DFT results

ilmenite CdTiO3
functional: HSE06+D3
calculated least direct gap: 4.85 eV
calculated band gap with spin-orbit coupling: 4.75 eV
density: 6.02 g/cm³
energy above competing phases: -29 meV/atom
expt.: density = 5.8 g/cm³ (ilmenite); CdTiO3 (R-3): band gap = 4.03 eV (film, 174.85 nm, UV-Vis transmission)

monoclinic Ag2 S3 Te1 in No. 9
functional: HSE06 hybrid DFT
calculated least direct gap: 1.97 eV

monoclinic C4H4O4Pb in No. 14
functional: r2SCAN+rVV10
calculated least direct gap: 3.84 eV
calculated band gap with spin-orbit coupling: 3.54 eV

monoclinic Ba2 N1 Sb1 Zn1 in No. 11
functional: HSE06 hybrid DFT
calculated least direct gap: 1.16 eV
calculated band gap with spin-orbit coupling: 0.95 eV
calculated least direct gap with spin-orbit coupling: 1.14 eV